Simulation summary

| Crystal | Symmetry | expt. | Functional | Result |
|---|---|---|---|---|
| Sn3Ca4GeN8 | R-3m | - | r²SCAN shifted to the HSE06 gap | calculated absorption onset relative to the band gap 0.14 eV; direct optical absorption onset E_onset at 10 μm⁻¹ 4.10 eV; absorption coefficient at 589 nm from direct transitions 0.00 per μm; theoretical maximum power conversion efficiency of a 0.5 μm thick solar cell from direct absorption 8.3 % |
| BaEr2CoO5 | Immm | a = 3.734, b = 5.77, c = 11.421 Å (single crystal, single-crystal X-ray diffraction, on the paper's own axes) | PBEsol | calculated density 8.629 g cm⁻³; mean nearest-neighbour distance 2.178 Å; a-axis length 3.624 Å; unit cell dimension b 5.715 Å; lattice parameter c 11.35 Å; mean bond length between the Co site and its 2 nearest neighbours 1.812 Å |